formula, symmetry, case, theory, remark, result, expt.
Cs6Te2SeS, #143, -, HSE06 hybrid DFT, doubtful: it includes the strain energy of another functional's geometry, formation energy -1.11 eV/atom, -
SbSiSe3, #148, -, GW (G₀W₀@r2SCAN), -, theoretical band gap 1.18 eV, -
ScPdIn5, #123, -, r2SCAN meta-GGA, -, colour CIELAB (L*) 85; colour CIELAB (a*) -2; colour CIELAB (b*) 8; colour CIELAB (C*) 8, -
Rh2ZnGe, #225, -, r2SCAN meta-GGA, -, permittivity at 633 nm (ε1) 6.4; permittivity at 633 nm (ε2) 17, -
TlIF6, #166, -, r2SCAN meta-GGA, -, distance to the next valence band 1.93 eV, -
Al4CO4, #36, -, r2SCAN meta-GGA, -, mean electron effective mass 0.40 m_e, -
Ca3UO6, #148, -, HSE06 hybrid DFT, -, volume 15.2 Å³/atom, Ca3UO6 (P21): volume 14.16 Å³/atom (diffraction)
CrP3O9, #9, -, r2SCAN+U, -, hole mass (at 12° from the normal to the bc plane) 2.4 m_e; hole mass (along b) 18 m_e; hole mass (at 12° from c) 28 m_e, -
monolayer ZrS3 on a Ca2N electrode, -, -, r2SCAN+rVV10, the sheet didn't stay whole, unrelaxed work of separation 3.24 J/m²; spacing 2.33 Å; work function of the contact 3.62 eV; change of vacuum level on adding the sheet 1.44 eV, -
Y3Ru2Ga4, #12, Mössbauer hyperfine parameters of 99Ru, r2SCAN meta-GGA, -, isomer shift against Ru metal (Ru) -0.24 mm/s; quadrupole coupling (Ru) 0.31 mm/s; field gradient Vzz (Ru) 3.98 ×10²¹ V/m²; field gradient's asymmetry (Ru) 0.71, -
HoMoO4F, P21/c, -, r2SCAN meta-GGA, without LO-TO splitting, highest zone-center phonon frequency 995 cm-1, -
SnSiFe6Ge4, #191, -, MACE-MPA-0 (machine-learned potential), -, shear modulus (Hill average) 73.93 GPa; Young's modulus (Hill average) 185.6 GPa; elastic constant C11 265.7 GPa; elastic constant C12 110.1 GPa; elastic constant C13 46.73 GPa; elastic constant C33 219.2 GPa, -